{"formula": "Rb2MoO2F4", "sg": "Cmc21, no. 36", "xc": "r2SCAN", "mean Bader basin volume (Rb) [Å³]": 24.5, "mean Bader basin volume (Mo) [Å³]": 8.6, "mean Bader basin volume (O) [Å³]": 16.1, "mean Bader basin volume (F) [Å³]": 15.0}
{"formula": "MgSiO3 post-perovskite", "sg": "Cmcm", "case": "at 1.5 GPa", "xc": "PET-OMat-S (machine-learned potential)", "volume [Å³/atom]": 8.4, "measured": "MgSiO3 (Pbca) at ambient pressure: volume 10.39 Å³/atom (diffraction)"}
{"formula": "olivine-type CaMnGeO4", "case": "T = 600 K", "xc": "r2SCAN+U", "frequency below which heat is carried (50%) [cm-1]": 55, "frequency below which heat is carried (90%) [cm-1]": 152}
{"formula": "HP-bismuth sesquioxide", "sg": "P31c, no. 159", "xc": "r2SCAN", "calculated band gap [eV]": 2.11, "measured": "Bi2O3 (phase not stated): band gap 2.8 eV (n-type electrode)"}